First-principles data

compound  space group  lab value  functional  band gap Eg including spin-orbit coupling (r2SCAN) [eV]
Ag2HfCl6  P-31m  -  r²SCAN + SOC  2.88
At2GeY2  R-3m  -  r²SCAN + SOC  0.00
AlCl6MgTl  P312  -  r²SCAN + SOC  4.36
As2CdRa2  Cmc2_1  -  r²SCAN + SOC  0.45
tsumgallite (gallium oxyhydroxide)  -  GaO(OH) (α, orthorhombic, Pnma): optical gap 5.27 eV (direct allowed, sol-gel film on quartz annealed at 300 C, UV-VIS absorption)  r²SCAN + SOC  4.32
C16H20ClNO2  P-1  -  r²SCAN + SOC  3.73
BeF6Na4  Cc  -  r²SCAN + SOC  6.72
alpha-Ce(SO4)2·4H2O  -  -  r²SCAN + SOC  1.33
BaSrYBiO6  F-43m  -  r²SCAN + SOC  3.00
GeHg4S6  Cc  -  r²SCAN + SOC  0.58
As2Se5Sn2  P-3m1  -  r²SCAN + SOC  0.21
CsGaSe3  P2_1/c  optical gap 2.17 eV (at an unstated temperature, by diffuse reflectance, on a powder)  r²SCAN + SOC  2.08
H2Na2S  I4/mmm  -  r²SCAN + SOC  4.28
cesium tetraiodozincate  Pnma  -  r²SCAN + SOC  3.65
Cs2KP  P6_3/mmc  -  r²SCAN + SOC  0.53
vanadyl arsenate  Pnma  -  r²SCAN + SOC  2.26
BaCuLaTe3  P2_1/m  -  r²SCAN + SOC  0.66
cesium chlorate  R3m  -  r²SCAN + SOC  5.76
CsMgScSe3  P21/m  -  r²SCAN + SOC  2.11
C26H36N4O6  P-1  -  r²SCAN + SOC  3.76
CdV2O6  C2/m  -  r²SCAN + SOC  2.92
I5In3Tl2  C2/m  -  r²SCAN + SOC  1.43